[DFT-PBEsol] scheelite-type TcCsO₄: E_form = -1.76 eV/atom
[DFT-HSE06] AgKCl₂ (No. 186): calculated bandgap energy = 4.17 eV
[PBE+D3(BJ)] BiSbTe₃ (No. 160), 2D sheet, 2 layers: energy of cleavage = 0.47 J/m^2
[DFT (LDA)] rock salt SnTe (No. 225): average volume per atom = 30.8 Å³/atom [observed: volume = 31.11 Å³/atom (diffraction)]
[HSE06@PBE] NaCl, (110) film, about 8 Å thick, with K for the outermost Na: calculated minimum direct energy gap = 5.582 eV
[PET-OMat-S (machine-learned potential)] NbZrN₂ (No. 51): G_VRH = 136.6 GPa, Young's modulus (Voigt–Reuss–Hill average) = 349.8 GPa, ν_H = 0.280
[r²SCAN+U] CrMn₂F₆ (No. 12): density = 3.98 g/cm3
[DFT-HSE06] LiBC (No. 194): calculated bandgap energy = 1.62 eV
[DFT-r2SCAN] NdTiO2N (P212121): ε(0) = 49.3
[DFT-PBEsol] tetragonal BaO₂, +1.2% biaxial strain in the (001) plane: calculated minimum direct energy gap = 2.048 eV
[DFT-PBEsol] vacancy-ordered double perovskite SnRb₂Cl₆: lowest Γ-point phonon frequency excluding acoustic modes (imaginary reported as negative) = 22.26 cm^-1
[HSE06@PBE] LaRbO₂ (No. 166), at 5 GPa: calculated bandgap energy = 4.76 eV
[DFT-PBE] (0001) hcp Co surface, 14.1 Å film: N(E) within ~0.2 eV of E_F = 0.907 states/eV per atom, spin polarization near E_F = -66.42 %, largest local magnetic moment (spin contribution) = 1.745 Bohr magnetons
[r²SCAN+rVV10] As2TeSe2 (P21/c): density = 5.23 g/cm3, formation energy ΔE_cp relative to the most competing phases = -2 meV atom⁻¹, cohesive energy = 2.90 eV/atom
[DFT-r2SCAN] KB2O3F (P3): average volume per atom = 11.6 Å³/atom
[DFT-PBEsol] BaAlGeH (P3m1), -0.8% uniaxial strain along [0001]: lattice constant a = 4.336 Å, unit cell dimension c = 5.062 Å, density = 4.795 g/cm3, mean NN distance = 2.148 Å, shortest H–neighbor distance in the first coordination shell = 1.740 Å, first-shell H bond distance (max.) = 1.740 Å [observed: unstrained BaAlGeH (P3m1): a = 4.344 Å (295 K, powder X-ray diffraction)]